Simulation summary

Zr2V3Ir (R-3m) / optB88-vdW / DOS near E_F (about ±0.2 eV) 0.750 states/eV per atom
CaMnRuO6 (P312, no. 149), at 600 kelvin / r²SCAN+U / median free path of the heat carriers 9.4 nm / median v_g of heat-carrying phonons 3.1 km/s / median τ of heat-carrying phonons 2.6 ps
Ru7Ag (Fmm2, no. 42) / PET-OMat-S (machine-learned potential) / G_VRH 134.2 GPa / VRH-averaged elastic modulus E 343.5 GPa / Poisson's ratio (Voigt–Reuss–Hill average) 0.279 / aggregate compressional wave velocity V_P 6.064 km/s / transverse sound velocity v_t of the polycrystalline aggregate 3.355 km/s / Debye characteristic temperature from elastic data 459.6 K
AlNb4V3O16 (Pmm2, no. 25) / r²SCAN+U, with HSE06's ε∞ / max. Gamma-point phonon frequency (incl. LO/TO splitting) 845 cm-1 / maximum refractive index n over all polarization directions 2.34
In2SeS2 (P-3m1, no. 164), hole transport / HSE06 with spin–orbit coupling / thermopower at 900 K for a doping level of 1e+18 cm⁻³ 195 uV/K / thermopower at 900 K for a doping level of 1e+19 cm⁻³ 614 uV/K / thermopower at 900 K for a doping level of 1e+20 cm⁻³ 430 uV/K / thermopower at 900 K for a doping level of 1e+21 cm⁻³ 236 uV/K
Zn2FeTeO6 (P1, no. 1) / r²SCAN+U / C24 -5.6 GPa / C25 8.2 GPa / C26 4.9 GPa / C34 -1.7 GPa / C35 10.4 GPa / C36 -1.3 GPa
HoN (Fm-3m) / r²SCAN / C11 370 GPa / C12 84.0 GPa / C44 136 GPa
La2NI3 (C2/m) / r²SCAN+rVV10 / atomic volume 34 Å^3/atom
Ba2MnTeO6 (Fm-3m, no. 225), +1.5% (001) biaxial strain, out-of-plane dimension fixed / PBEsol (remark: not the ground state) / largest single-site spin moment (m_max) 4.109 Bohr magnetons / mean in-plane stress (negative in compression) 3.849 GPa [experimental value: unstrained Ba2MnTeO6 (Fm-3m): ordered moment = 4.34 μB (for Mn, 2.1 K, neutron powder diffraction)]
Hg2CdZnS4 (I-42m), Li on Cd's site / r²SCAN with HSE06 band edges / charge-state transition level (1+/1-) referenced to the VBM 0.26 eV / charge-state transition level (1+/1-) under the CBM 1.11 eV
CsCd(NO2)3 (R3, no. 146) / r²SCAN / modulus of rigidity 14.4 GPa / Young's modulus 37.9 GPa / Poisson ratio 0.32 / D_calc 3.93 g/cc / K 34.9 GPa / universal anisotropy 0.19
MgZrPt2Sb2 (I-42d, no. 122), conduction electrons / r²SCAN with spin–orbit coupling (remark: The undoped crystal's own electrons and holes change the coefficient by 10 μV/K or more up to 10¹⁸ per cm³ at 600 K and up to 10¹⁹ at 900 K, and the second set's often at heavier doping and lower temperature too. Those values, of which some even have their sign reversed, hang on the gap, and on giving electrons and holes the same relaxation time. HSE06 gives these bands a gap of 0.46 eV) / thermopower at 600 K for a doping level of 1e+18 cm⁻³ -142 uV/K / thermopower at 600 K for a doping level of 1e+19 cm⁻³ -192 uV/K / thermopower at 600 K for a doping level of 1e+20 cm⁻³ -115 uV/K / thermopower at 600 K for a doping level of 1e+21 cm⁻³ -104 uV/K
Ag4Sn (I4/m, no. 87) / r²SCAN / imaginary dielectric function ε_2 (interband only) at 0.5 eV 51 / imaginary dielectric function ε_2 (interband only) at 0.75 eV 37 / imaginary dielectric function ε_2 (interband only) at 1 eV 34 / imaginary dielectric function ε_2 (interband only) at 1.25 eV 28 / imaginary dielectric function ε_2 (interband only) at 1.5 eV 23 / imaginary dielectric function ε_2 (interband only) at 2 eV 15
Li2CuHfO4 (I-4m2, no. 119) / r²SCAN / net magnetic moment μ 0.0 μ_B/atom
Mn2CuAu6 (P42/mnm, no. 136) / r²SCAN / saturation magnetic polarisation J_s 0.69 T / Fermi-level spin polarization -3 %
Ag2Cr3TaS8 (P2/m, no. 10) / r²SCAN / silver electric field gradient (V_zz) -2.99 ×10²¹ V/m² / Ag-site field-gradient asymmetry parameter 0.62 / tantalum electric field gradient (V_zz) 5.00 ×10²¹ V/m² / Ta-site field-gradient asymmetry parameter 0.44 / Ta quadrupolar coupling magnitude 383 MHz / highest NQR transition frequency for Ta 80.4 MHz